| Compound | Symmetry | measured | Theory | Result |
|---|---|---|---|---|
| BaPTe3 | P21/c | - | HSE06 | electronic permittivity 7.76; refractive index 2.79; birefringence 0.109; reflectance below the gap 0.222; electronic polarisability 28.9 Å³ per formula unit |
| triclinic BaAsF7 | P-1 | - | HSE06 | electronic permittivity 2.14; refractive index 1.46; birefringence 0.028; reflectance below the gap 0.036; electronic polarisability 8.33 Å³ per formula unit |
| TeO2 | Fdd2 | TeO2 (alpha, tetragonal paratellurite, P41212): electronic permittivity 5.38 (single crystal, along c, 300 K, FT-IR reflectance); TeO2 (phase not stated): refractive index 2.26 (single crystal, at 630 nm, anomalous Bragg diffraction geometry); TeO2 (tellurite, Pbca): size of the birefringence 0.35 (single crystal, at 671 nm) | r²SCAN | electronic permittivity 4.40; ionic permittivity 12.9; refractive index 2.10; birefringence 0.440; reflectance below the gap 0.125; electronic polarisability 6.08 Å³ per formula unit |
| orthorhombic ScY3O6 | Cmc21 | - | HSE06 | electronic permittivity 3.81; refractive index 1.95; birefringence 0.048; reflectance below the gap 0.104; electronic polarisability 15.6 Å³ per formula unit |